La2InO2 (lanthanum indium oxide) (#139) by DFT (r2SCAN) => magnitude of the In quadrupole coupling constant 8.46 MHz, highest-frequency In NQR line 1.40 MHz, EFG Vzz (O) 0.48 ×10²¹ V/m², quadrupole asymmetry parameter for oxygen 0.19, magnitude of the O quadrupole coupling constant 0.299 MHz, highest-frequency O NQR line 0.089 MHz
La8NSe4S3 (#166) by r²SCAN+rVV10 => magnitude of the S quadrupole coupling constant 0.610 MHz, highest-frequency S NQR line 0.321 MHz
calcium chromate(VI) (CaCrO4) (#63) by DFT (r2SCAN) => magnitude of the Cr quadrupole coupling constant 2.21 MHz, highest-frequency Cr NQR line 1.19 MHz [expt.: CaCrO4 (I41/amd): quadrupole coupling = 4.55 MHz (for Cr, for ⁵³Cr, at 295 K, by nuclear magnetic resonance)]
RbMg4Bi2As (rubidium magnesium bismuth arsenide) (#123) by r²SCAN+rVV10 => magnitude of the Mg quadrupole coupling constant 7.96 MHz, highest-frequency Mg NQR line 2.36 MHz, EFG Vzz (Bi) 18.4 ×10²¹ V/m², quadrupole asymmetry parameter for bismuth 0.00, magnitude of the Bi quadrupole coupling constant 188 MHz, highest-frequency Bi NQR line 31.3 MHz
CaBrCl (P21/m) by r²SCAN+rVV10 => magnitude of the Br quadrupole coupling constant 20.3 MHz, highest-frequency Br NQR line 10.5 MHz, EFG Vzz (Cl) -1.73 ×10²¹ V/m², quadrupole asymmetry parameter for chlorine 0.29, magnitude of the Cl quadrupole coupling constant 3.41 MHz, highest-frequency Cl NQR line 1.73 MHz
C12H12Na2O14Rb2 (#2) by r²SCAN+rVV10 => magnitude of the Na quadrupole coupling constant 2.27 MHz, highest-frequency Na NQR line 1.16 MHz
VCoNi6 (Amm2) by DFT (r2SCAN) => magnitude of the Co quadrupole coupling constant 7.57 MHz, highest-frequency Co NQR line 1.56 MHz
Zr3Ni6Ga2 intermetallic (#229) by DFT (r2SCAN) => magnitude of the Ni quadrupole coupling constant 6.87 MHz, highest-frequency Ni NQR line 3.45 MHz, EFG Vzz (Ga) 2.87 ×10²¹ V/m², quadrupole asymmetry parameter for gallium 0.00, magnitude of the Ga quadrupole coupling constant 11.9 MHz, highest-frequency Ga NQR line 5.93 MHz
Sb(HF2)F4 (#12) by r²SCAN+rVV10 => magnitude of the H quadrupole coupling constant 0.068 MHz, highest-frequency H NQR line 0.055 MHz
Bi3In5O12 (bismuth indium oxide) (#230) by DFT (r2SCAN) => magnitude of the O quadrupole coupling constant 2.26 MHz, highest-frequency O NQR line 0.653 MHz
NiPt6Cu intermetallic (#12) by DFT (r2SCAN) => magnitude of the Cu quadrupole coupling constant 3.79 MHz, highest-frequency Cu NQR line 1.97 MHz
Sc4CoNi intermetallic (#15) by DFT (r2SCAN) => magnitude of the Ni quadrupole coupling constant 12.0 MHz, highest-frequency Ni NQR line 6.64 MHz